First-principles data

r2SCAN meta-GGA run on Al5BiN3P in #160 finished: calculated bandgap = 0.00 eV
r2SCAN meta-GGA run on AlBi2IS4 in #12, (001)-plane biaxial strain: -1% finished: calculated bandgap = 1.67 eV
HSE06 hybrid DFT run on CdxMg1−xCN2 (x = 0.9) in #166, randomly substituted solid solution finished: calculated bandgap = 3.71 eV
HSE06 hybrid DFT run on MgxZn1−xTe (x = 0.889) in #216, randomly substituted solid solution finished: calculated bandgap = 3.15 eV
HSE06 hybrid DFT run on NbNi8Rh4W3 in #139 finished: calculated bandgap = 0.00 eV
r2SCAN+rVV10 run on Cl6Cs2SnZn in #225 finished: calculated bandgap = 2.11 eV
r2SCAN meta-GGA run on SiSn2Ta5 in #140 finished: calculated bandgap = 0.00 eV
HSE06 hybrid DFT run on GeMg6O8 in #225, -4.5% biaxial strain parallel to (001), zero out-of-plane strain finished: calculated bandgap = 6.80 eV
rev-vdW-DF2 run on yttrium oxybromide (YOBr) in #129 finished: calculated bandgap = 4.29 eV
r2SCAN meta-GGA run on BaPdSi3 in #107 finished: calculated bandgap = 0.00 eV
r2SCAN+D3(BJ)-ATM run on S3Se3SiSn2 in #156 finished: calculated bandgap = 0.69 eV
r2SCAN meta-GGA run on In2Mg5 in #72 finished: calculated bandgap = 0.00 eV
HSE06 hybrid DFT run on In3Ga3PAs5 in P1 finished: calculated bandgap = 0.83 eV
HSEsol run on PbCdSnTe3 in P3m1, +3.6% biaxial strain in the (0001) plane finished: calculated bandgap = 0.37 eV
HSE06 hybrid DFT run on AcCeNa2Te4 in #10 finished: calculated bandgap = 2.15 eV
HSEsol run on AgBaZn6 in #123 finished: calculated bandgap = 0.00 eV
HSE06 hybrid DFT run on C16H13NO in #2 finished: calculated bandgap = 2.48 eV
r2SCAN meta-GGA run on Ag2Nb2(P2O7)3 in P63/m finished: calculated bandgap = 1.39 eV
r2SCAN meta-GGA run on Co8Hf3Ni in #160 finished: calculated bandgap = 0.00 eV
TPSSh run on silica (SiO2) in #182, shear strain of +3.38% between the [11-20] and [1-100] directions finished: calculated bandgap = 6.82 eV [expt.: unstrained SiO2 (quartz, P3121): band gap = 9.0 eV (approximate)]
r2SCAN meta-GGA run on AgCuPd4 in #123 finished: calculated bandgap = 0.00 eV
r2SCAN meta-GGA run on Br2CaH2O2Sr in #156 finished: calculated bandgap = 5.12 eV
B3PW91 run on yttrium orthoaluminate (YAlO3) in #167, (0001)-plane biaxial strain: -1.2% finished: calculated bandgap = 7.18 eV
HSE06 hybrid DFT run on OsCl4F2 in P-1 finished: calculated bandgap = 0.00 eV
HSE06 hybrid DFT run on BrCs4FO in #11 finished: calculated bandgap = 2.77 eV
DD-r2SCANH with spin-orbit coupling run on KBiP2S6 in P21 finished: calculated bandgap = 2.79 eV [expt.: band gap = 2.3 eV (powder, 295 K, UV-vis diffuse reflectance)]
HSE06 hybrid DFT run on SbSe in #44 finished: calculated bandgap = 0.00 eV
HSE06 hybrid DFT run on Na2O6SnTe in #163 finished: calculated bandgap = 4.28 eV
HSE06 hybrid DFT run on Rb2EuMgBi2 in P-4m2 finished: calculated bandgap = 1.00 eV
r2SCAN meta-GGA run on BCa2Ni in #187 finished: calculated bandgap = 0.00 eV
HSE06 hybrid DFT run on CuGaMg2S4 in #121 finished: calculated bandgap = 3.01 eV
r2SCAN+SOC run on Hf2Nb2WC5 in R3m, R3m order with 10% unlike pairs finished: calculated bandgap = 0.00 eV